Computed values

## antifluorite potassium oxide (Fm-3m)
HSE06@PBE results
calculated smallest direct gap: 3.889 eV

## alpha-GeTe (R3m), +3% biaxial strain in the (11-20) plane, other dimensions held
DFT-LDA results
calculated smallest direct gap: 0.738 eV

## rocksalt lead telluride, +1.5% biaxial strain in the (001) plane
PBE0 results
calculated smallest direct gap: 1.653 eV
experimental value: unstrained PbTe (rocksalt, Fm-3m): smallest direct gap 0.32 eV (300 K, direct)

## Cd2ZnS2Se (P3m1), +6.75% shear strain between [0001] and [1-100]
GLLB-SC results
calculated smallest direct gap: 1.463 eV

## InAl2N3 (P3m1), -3% biaxial strain in the (0001) plane
PBE0@PBE results
calculated smallest direct gap: 2.809 eV

## CdSnMoO6 (P312)
GGA-PBEsol results
calculated smallest direct gap: 2.111 eV

## YInAl2O6 (R32)
HSE06@PBE results
calculated smallest direct gap: 3.778 eV

## β-cristobalite SiO2 (I-42d)
GW (G0W0@PBE) results
calculated smallest direct gap: 9.030 eV
experimental value: SiO2 (P42/mnm): optical gap 8.75 eV (single crystal, 290 K, optical absorption threshold)

## Na2HgO2 (I4/mmm), -4.5% biaxial strain in the (001) plane
HSE06@PBE results
calculated smallest direct gap: 3.009 eV

## half-Heusler lithium zinc arsenide, at 4 GPa
r²SCAN+rVV10 results
calculated smallest direct gap: 1.572 eV
experimental value: LiZnAs (F-43m) at ambient pressure: band gap 1.5 eV (direct)

## ScMg2Se3F (P-6m2), +3% biaxial strain in the (0001) plane, other dimensions held
HSE results
calculated smallest direct gap: 2.614 eV

## GaAlN2 (P3m1), +1% biaxial strain in the (0001) plane
HSE06@PBE results
calculated smallest direct gap: 4.120 eV